First-principles data

crystal, symmetry, system, method, cell volume per atom [Å3/atom], measured
C5H4BrClCuN, "P21/c, no. 14", -, r2SCAN+rVV10, 13, "volume 13.63 Å³/atom (298 K, diffraction)"
uranium silver antimonide UAgSb2, "P4/nmm, no. 129", -, HSE06, 25, -
MgZn4Te5, I-4, -, MACE-MPA-0 (machine-learned potential), 31, -
silver zirconium selenide Ag2ZrSe3, "P1, no. 1", -, r²SCAN, 23, -
ZnIn6Sn, C2/m, -, r²SCAN, 25, -
CGe4Si7, "P3m1, no. 156", ε_biax = +0.75% in the (0001) plane, r²SCAN, 20, -
Ir3Pd3Ge2Si, Amm2, -, r²SCAN, 15, -
LuMo5, P4/mmm, -, HSE06, 17, -
CoRh2Ir, I4/mmm, -, r²SCAN, 13, -
zirconium titanium telluride ZrTiTe4, "P2/m, no. 10", -, r2SCAN+rVV10, 29, -
Bi2WO6, Aea2, -2% biaxial strain in the (100) plane, PBEsol, 13, unstrained Bi2WO6 (Pca21): volume 13.55 Å³/atom (diffraction)
potassium magnesium aluminum fluoride KMg2AlF8, "C2/m, no. 12", -, r²SCAN, 13, -
calcium lanthanum selenide CaLaSe2, "P4/mmm, no. 123", ε_biax = -1.5% in the (001) plane, PET-MAD-S 1.6 (machine-learned potential), 27, -
francium potassium manganese fluoride Fr2KMnF6, "I4/mmm, no. 139", -, r2SCAN+U, 19, -
silver copper iodide AgCu2I4, "P-42m, no. 111", -, GFN1-xTB (tight binding), 33, -
Ca6HfS8, Fm-3m, -, optB88-vdW, 24, -
GaAl4P2As3, Imm2, -, SOGGA, 22, -
scandium palladium zinc silicide Sc2Pd3ZnSi4, "P-4m2, no. 115", -, MACE-MPA-0 (machine-learned potential), 16, -
ScTiAg4, P4/mmm, -, r²SCAN, 18, -
barium iridium oxide Ba2IrO4, "I4/mmm, no. 139", -, PET-MAD-S 1.6 (machine-learned potential), 15, -
AsHSr, "R3m, no. 160", -, r2SCAN+rVV10, 22, -
potassium magnesium bromide K3MgBr5, "I4/mcm, no. 140", -, r2SCAN+rVV10, 32, -
barium zinc tin selenide Ba2ZnSnSe5, "Cmc21, no. 36", -, r2SCAN+rVV10, 28, -
hcp titanium, -, -, r²SCAN, 17, volume 17.64 Å³/atom (diffraction)